First-principles data

| crystal | symmetry | system | functional | remark | theoretical Eg [eV] | observed |
|---|---|---|---|---|---|---|
| Nb2ZrC3 | No. 164 | on the lattice of TaNb2C3 | DFT (PBEsol) | - | 0.0 | - |
| Cd8SeSTe6 | Cm | - | HSE06@PBE | - | 1.2 | - |
| GaMgCl3 | No. 160 | - | GW (G0W0 from r²SCAN) | - | 6.5 | - |
| platinum monogermanide (PtGe) | No. 194 | - | PBEsol+SOC | - | 0.0 | PtGe (Pnma): band gap = 0 eV (a metal, no gap) |
| gamma-CuI | F-43m | - | HSE06 hybrid DFT | - | 2.7 | band gap = 2.95 eV |
| Al5GaP5Sb | No. 8 | on the lattice of GaAl5P5As | HSE06@PBE | - | 1.3 | - |
| Na3PS2Se2 | Cc | P1 order | DFT (PBEsol) | doubtful: the cells may differ in a second way, such as a distortion that only some of them made, so their differences needn't come from the stated change | 1.4 | - |
| MgZnO2 | P-4m2 | at 4 GPa | AM05 | - | 2.1 | Mg0.5Zn0.5O (alloy): band gap = 4.5 eV (film) |
| CdTeF6 | R-3 | - | HSE06 hybrid DFT | - | 4.5 | - |
| B2 RhY | - | - | DFT (PBEsol) | - | 0.0 | - |
| PtKGe3 | No. 107 | - | r²SCAN+rVV10 | - | 0.0 | - |
| double perovskite barium indium niobate | - | - | HSE06 hybrid DFT | - | 5.2 | - |
| Cs2GeCl6 | Fm-3m | - | r²SCAN+rVV10 | - | 2.5 | - |
| GaCu4Co3 | No. 156 | - | DFT (PBEsol) | - | 0.0 | - |
| GaBiSb2Te6 | No. 160 | on the lattice of BiInSb2Te6 | DFT-LDA | - | 0.0 | - |
| InGaN2 | R3m | +1.5% uniaxial strain along [0001] | PBE+D3(BJ) | - | 0.2 | In0.5Ga0.5N (alloy, wurtzite, P63mc): band gap = 1.75 eV (film, 295 K, optical absorption) |